We ran rev-vdW-DF2 on monoclinic TeSe2 (space group #4) and found that its volume is 29.9 Å³ per atom.
We ran DFT-PBEsol on monoclinic In6NP3As2 (space group #6) and found that its volume is 24.3 Å³ per atom.
When BaNiPb2 (space group Cmcm) (-0.5% uniaxial strain along [100]) is calculated with HSE03, the volume is 28.2 Å³ per atom.
When AlBN2 (space group Pmc21) (at 2 GPa) is calculated with DFT-r2SCAN, the volume is 8.0 Å³ per atom.
We ran r2SCAN+U on triclinic Pb2V3O9 (space group #1) and found that its volume is 13.6 Å³ per atom. As measured, Pb2V3O9 (P1) has a volume of 13.55 Å³/atom (293 K, diffraction).
We ran DFT-r2SCAN on HgGaAlGeAs4 (space group P-421m) and found that its volume is 24.0 Å³ per atom.
When orthorhombic NaLa2Ti6Bi10 (space group #69) is calculated with r2SCAN+rVV10, the volume is 26.9 Å³ per atom.
When orthorhombic CN (space group #58) (at 4 GPa) is calculated with DFT-HSE06, the volume is 6.0 Å³ per atom.
We ran DFT-PBEsol on SnSeO5 (space group C2/c) (at 1.5 GPa) and found that its volume is 14.0 Å³ per atom.
When FeCu2Ga (space group P4/mmm) is calculated with DFT-r2SCAN (remark: doubtful), the volume is 12.2 Å³ per atom.
We ran PET-OMat-S+D3(BJ) (machine-learned potential) on triclinic Cd4MgSTe4 (space group #1) and found that its volume is 32.1 Å³ per atom.
When monoclinic Mg2InGe (space group #11) is calculated with DFT-r2SCAN, the volume is 21.5 Å³ per atom.
When LiZnTiWO6 (space group R3) is calculated with r2SCAN+rVV10, the volume is 10.2 Å³ per atom.
We ran DFT-PBEsol on tetragonal Fe5B2Si (space group #140) (at 9 GPa) and found that its volume is 9.1 Å³ per atom.
We ran N12 on orthorhombic SrAgAsO4 (space group #63) and found that its volume is 15.1 Å³ per atom.
When cubic LiSr4B3N6 (space group #229) is calculated with DFT-r2SCAN, the volume is 14.7 Å³ per atom. In the lab, it shows a volume of 14.80 Å³/atom (diffraction).
We ran DFT-r2SCAN on hexagonal Zr5Si3O (space group #193) and found that its volume is 16.8 Å³ per atom.
We ran DFT-r2SCAN on hexagonal Bi2Ge3O9 (space group #176) and found that its volume is 15.1 Å³ per atom. Measurements on it find a volume of 14.86 Å³/atom (diffraction).
We ran DFT-r2SCAN on tetragonal SrCu2O3 (space group #141) and found that its volume is 13.4 Å³ per atom.
When L12 TiPd3 (space group Pm-3m) (-1% biaxial strain in the (001) plane) is calculated with DFT-r2SCAN, the volume is 14.6 Å³ per atom. Measurements on unstrained TiPd3 (Pm-3m) find a volume of 13.94 Å³/atom (diffraction).
When monoclinic ordered Zr0.5Ti0.5O2 (space group #13) ((010)-plane biaxial strain: -2%) is calculated with DFT-r2SCAN, the volume is 10.5 Å³ per atom.
We ran DFT-r2SCAN on orthorhombic NdCoIn2 (space group #51) and found that its volume is 22.6 Å³ per atom.
We ran MACE-MPA-0 (machine-learned potential) on hexagonal CsLiS (space group #187) and found that its volume is 28.1 Å³ per atom.
When CoVS3 (space group P21/m) is calculated with DFT-PBEsol, the volume is 14.3 Å³ per atom.
When KO (space group P-62m) is calculated with PET-OMAD-S (machine-learned potential), the volume is 17.7 Å³ per atom. Experimentally, KO (Cmce) has a volume of 19.10 Å³/atom (diffraction).
We ran PET-MAD-S 1.6+D3(BJ) (machine-learned potential) on PbCd4Te2Se3 (space group Cm) and found that its volume is 31.8 Å³ per atom.
We ran DFT-r2SCAN on SrMg3SiN4 (space group I41/a) and found that its volume is 12.5 Å³ per atom. In experiments on it, the volume is 12.40 Å³/atom (293 K, diffraction).
When triclinic ZnInAlSe3Te (space group #1) is calculated with DFT (LDA), the volume is 25.5 Å³ per atom.
We ran DFT-r2SCAN on tetragonal Co2Pd (space group #139) and found that its volume is 12.6 Å³ per atom.
We ran SevenNet-l3i5 (machine-learned potential) on tetragonal Mg4RhNi (space group #123) and found that its volume is 17.0 Å³ per atom.
When K2PbS2O8 (space group R-3m) is calculated with DFT-HSE06, the volume is 14.4 Å³ per atom. When it is measured, the volume is 14.00 Å³/atom (diffraction).
When Sr2PdAu3As4 (space group P-4m2) is calculated with DFT-r2SCAN, the volume is 21.6 Å³ per atom.